Computed values

Compound	Space group	experiment	Theory	300 K volume [Å3/atom]	ρ(300 K) [g/cm^3]	B<sub>static</sub> [GPa]	Bulk modulus B at 0 K [GPa]	Bulk modulus B at 300 K [GPa]	Heat capacity at constant pressure (T = 300 K) [J/(mol K)]
CdInPS	R3m	-	r2SCAN+rVV10	25.44	4.74	66	66	65	91.6
zinc blende CdSe	-	density = 5.66 g/cm³ (zinc blende); CdSe (P63mc): volume = 28.05 Å³/atom (diffraction), bulk modulus = 55 GPa; CdSe (wurtzite (α), P63mc): heat capacity = 49.43 J/(mol K) (298.15 K)	r2SCAN+rVV10	28.49	5.58	54	54	53	48.2
kawazulite (Bi<sub>2</sub>Te<sub>2</sub>Se)	-	density = 8.08 g/cm³ (kawazulite, calculated from X-ray cell); Bi2Te2Se (alloy, R-3m): bulk modulus = 38.3 GPa (synchrotron powder diffraction)	r2SCAN+rVV10	33.47	7.46	28	27	25	124.0
Mn1 Nb1 Si1	No. 189	volume = 14.07 Å³/atom (diffraction)	r²SCAN	14.49	6.72	157	154	152	67.5
As1 Ga4 Sb3	No. 215	-	r2SCAN+rVV10	27.10	5.51	59	58	58	190.4
C4 Ta1 Ti3	No. 221	-	r²SCAN	10.50	7.37	284	278	275	142.4
Mg3 O4 Zn1	No. 123	-	r²SCAN	9.56	4.39	173	167	164	156.8
Ca3Al3SbSi2O14	P321	-	r²SCAN	12.05	3.61	117	114	112	396
chalcopyrite Ga<sub>2</sub>SbAs	-	-	r2SCAN+rVV10	25.49	5.47	64	63	63	94.4
Ag3 Al1 Ga2 Se6	No. 82	-	r²SCAN	24.95	5.34	58	57	56	284
Y6WO12	R-3	volume = 13.48 Å³/atom (diffraction); Y6WO12 (Fm-3m): density = 6000 kg/m³	r²SCAN	13.65	5.82	156	152	150	380
rhombohedral lanthanum orthochromite (LaCrO3)	-	volume = 11.79 Å³/atom (diffraction); LaCrO3 (Pnma): bulk modulus = 188 GPa (high-pressure neutron powder diffraction at room temperature), heat capacity = 110.53 J/(mol K) (300 K); LaCrO3 (perovskite, Pnma): density = 6.74 g/cm³	r2SCAN+U	11.89	6.67	192	187	184	99.5
Mn3 O8 V2	No. 64	volume = 11.99 Å³/atom (diffraction), bulk modulus = 116 GPa (high-pressure XRD to 12 GPa)	r2SCAN+U	12.03	4.19	112	110	109	250
cubic Mg<sub>3</sub>N<sub>2</sub>	-	density = 2.712 g/cm³ (Mn2O3 type), heat capacity = 25 cal/(mol K) (298.15 K)	r²SCAN	12.42	2.70	119	115	114	94.0
Al1 In3 P4	No. 215	-	r²SCAN	24.46	4.20	74	72	72	177.6
1T-RhTe<sub>2</sub>	No. 164	density = 8.26 g/cm³ (X-ray density); RhTe2 (Pa-3): volume = 22.27 Å³/atom (diffraction)	r2SCAN+rVV10	24.29	8.16	54	52	48	74.4